## tetragonal VRhAu (I4mm), fixed NbRhAu cell
PBEsol+SOC results
magnetic moment per atom: 0.13 μB/atom

## Zr6In2ON (I4/mmm)
r2SCAN results
λ<sub>dip</sub> (reflectance): 690 nm
reflectivity at the dip: 43 %

## TlAsSe2 (P21/c, No. 14)
LDA results
volume: 25.0 A^3/atom
experiment: volume 27.29 Å³/atom (293 K, diffraction)

## rhombohedral Pb<sub>4</sub>SnS<sub>5</sub> (R-3m)
PBEsol results
remark: without LO-TO splitting
ω<sub>max</sub>(Γ): 234 cm-1

## Na6OCl4 (R-3c)
r2SCAN results
V<sub>zz</sub>(Na): -2.06 ×10²¹ V/m²
quadrupole asymmetry parameter for sodium: 0.39
magnitude of C<sub>Q</sub>(Na): 5.18 MHz
highest nuclear quadrupole resonance frequency of sodium: 2.66 MHz
V<sub>zz</sub>(O): -1.77 ×10²¹ V/m²
quadrupole asymmetry parameter for oxygen: 0.00

## CrRh4Ga3 (R-3m)
r2SCAN results
stiffness coefficient c<sub>11</sub>: 328 GPa
stiffness coefficient c<sub>12</sub>: 157 GPa
stiffness coefficient c<sub>13</sub>: 132 GPa
stiffness coefficient c<sub>33</sub>: 360 GPa
stiffness coefficient c<sub>44</sub>: 78.9 GPa
stiffness coefficient c<sub>14</sub>: -19.6 GPa

## P63/mmc Ti2AlN(0001) on Cmce KO(111)
r2SCAN+rVV10 results
shortest interfacial contact distance: 3.46 angstrom
interfacial dipole shift: 2.81 eV

## KMgF<sub>3</sub>(100) grown on AgAuF<sub>4</sub>(100)
r2SCAN+rVV10 results
work per unit area to separate the interface into two free surfaces: 0.551 J m-2
shortest interfacial contact distance: 2.03 angstrom
interfacial dipole shift: -0.558 eV

## Ca2PbSnTe4 (R-3m)
r2SCAN results
formation energy per atom: -1.12 eV per atom

## monoclinic AgV<sub>2</sub>O<sub>6</sub> (C2/c)
r2SCAN results
density of states effective mass for electrons: 7.0 mₑ
N<sub>c</sub> at room temperature: 4.6e+20 cm^-3
energy separation to the next conduction band of the same spin: 2.02 eV
hole effective mass: 3.7 mₑ
hole density-of-states effective mass: 4.7 mₑ
valence-band effective DOS at room temperature: 2.6e+20 cm^-3

## monoclinic Mn<sub>3</sub>Fe<sub>3</sub>(PO<sub>4</sub>)<sub>4</sub> (P2<sub>1</sub>)
r2SCAN+U shifted to the HSE06 gap results
zero-frequency electronic refractive index: 1.73
optical dielectric constant: 3.00
real refractive index (589 nm): 1.75
long-wavelength birefringence: 0.010
birefringence (λ = 589 nm): 0.010
Abbe's number: 49

## monoclinic PtAuTeO<sub>6</sub> (C2/c)
r2SCAN results
Bader partial charge averaged over Pt sites: 1.66 e
Bader partial charge averaged over Au sites: 1.11 e
Bader partial charge averaged over Te sites: 3.26 e
Bader partial charge averaged over O sites: -1.01 e

## rhombohedral La<sub>2</sub>Zr<sub>3</sub>Zn<sub>2</sub> (R3m)
r2SCAN results
density of states at the Fermi level: 0.64 per eV per atom

## monoclinic Nb<sub>4</sub>CoRu<sub>5</sub> (C2/m)
r2SCAN results
NN Nb–Ru separation: 2.57 angstrom
NN Nb–Co separation: 2.64 angstrom
NN Co–Ru separation: 2.66 angstrom

## orthorhombic SrCu<sub>4</sub>F<sub>12</sub> (Immm)
r2SCAN+U results
max. atomic moment: 1.00 Bohr magnetons
spontaneous magnetization: 0.00 T
unsigned degree of spin polarisation at E<sub>F</sub>: 0.00 %
magnetic energy difference ΔE = E<sub>other</sub> − E<sub>FM</sub> (lowest-energy other order): -102 meV per magnetic atom

## cubic YScRhZn (F-43m)
r2SCAN results
real permittivity ε′ at 633 nm: 0.04
imaginary part of the dielectric constant at a wavelength of 633 nm: 8.2

## monoclinic Ba<sub>3</sub>Zn<sub>2</sub>Ga (C2/c)
r2SCAN results
magnitude of C<sub>Q</sub>(Ga): 24.2 MHz
highest nuclear quadrupole resonance frequency of gallium: 13.4 MHz

## tetragonal FeRh<sub>4</sub>PdGa<sub>2</sub> (P4/mmm)
r2SCAN results
Fe 3d projected DOS at the Fermi level (states/eV per Fe atom): 0.17
Rh 4d projected DOS at the Fermi level (states/eV per Rh atom): 0.49
Pd 4d projected DOS at the Fermi level (states/eV per Pd atom): 0.66
Ga 4s projected DOS at the Fermi level (states/eV per Ga atom): 0.018
Ga 4p projected DOS at the Fermi level (states/eV per Ga atom): 0.11

## ScZrZn4 (Immm)
r2SCAN results
distance between nearest zinc atoms: 2.48 angstrom
NN Sc–Zn separation: 2.92 angstrom
NN Zr–Zn separation: 2.92 angstrom

## trigonal Pd<sub>3</sub>MgCu<sub>2</sub> (P-3m1)
MACE-MPA-0 (machine-learned potential) results
lowest optical phonon frequency at Γ (imaginary shown as negative): 53.33 cm-1

## tetragonal Fe<sub>3</sub>Pd (P4/mmm)
r2SCAN results
plasma energy ħω_p: 5.88 eV
v<sub>F</sub>,rms: 4.76 ×10⁵ m/s
ρλ: 9.48 ×10⁻¹⁶ Ω m²
plasma frequency along the direction where it is lowest: 5.78 eV
maximum plasma energy ħω_p: 6.08 eV
ρλ product along the best axis: 8.97 ×10⁻¹⁶ Ω m²

## ZnS, Cl migration by the interstitial mechanism, zinc-blende, charge +1
RPA+ on HSE06's orbitals results
remark: In earlier runs, with structures that HSE06 relaxed itself, its barrier was 0.89 eV, so r2SCAN's may not suit this or the later methods; this method missed its lab check
migration energy for three-dimensional diffusion: 0.76 eV

## C9H20O4S2 (P-1)
r2SCAN+rVV10 results
NN C–H separation: 1.09 angstrom
NN O–S separation: 1.45 angstrom

## trigonal MgCeCo<sub>2</sub>P<sub>2</sub> (P-3m1)
PBEsol results
lowest optical phonon frequency at Γ (imaginary shown as negative): 117.4 cm-1

## tetragonal Cr<sub>2</sub>Ni<sub>9</sub>Sn (P4/mmm), 119Sn Mössbauer spectrum
r2SCAN results
Sn IS vs. CaSnO<sub>3</sub> or SnO<sub>2</sub>: 1.38 mm/s
nuclear quadrupole splitting of Sn: -0.10 mm/s
V<sub>zz</sub>(Sn): 1.21 ×10²¹ V/m²
quadrupole asymmetry parameter for tin: 0.00

## monoclinic KMn<sub>5</sub>Br<sub>12</sub> (C2/m)
r2SCAN+U+rVV10 results
density of states at the Fermi level: 0.29 per eV per atom

## tetragonal NaPtAgGe<sub>2</sub> (I-4m2)
r2SCAN results
formation energy per atom: -0.21 eV per atom

## monoclinic MgPd<sub>3</sub>Sn<sub>2</sub> (C2/m)
r2SCAN results
density of states at the Fermi level: 0.28 per eV per atom

## Ca2ZnSi2O7 (P-421m), neutral O vacancy, site 8f at 0.08 0.19 0.78, O-rich
r2SCAN results
unrelaxed defect formation energy: 5.98 eV
change in total magnetic moment: 0.0 Bohr magnetons

## monoclinic C<sub>2</sub>H<sub>4</sub>Li<sub>2</sub>N<sub>2</sub>O<sub>6</sub>S (P2<sub>1</sub>/c)
r2SCAN+rVV10 results
effective hole mass along a direction tilted 2° from the c axis: 6.1 mₑ
effective mass of holes at 2° to the bc-plane normal: 17 mₑ

## orthorhombic La<sub>2</sub>Zn<sub>3</sub> (Fdd2)
r2SCAN results
width of the photon-energy range with hyperbolic dispersion: 0.00 eV
mean imaginary dielectric constant ε₂ due to interband transitions at wavelengths of 800 to 2500 nm: 55

## orthorhombic Mg<sub>5</sub>Ni<sub>6</sub>Ga (Immm)
r2SCAN results
mean Bader atomic volume of magnesium: 5.3 Å3
mean Bader atomic volume of nickel: 20.0 Å3
mean Bader atomic volume of gallium: 14.0 Å3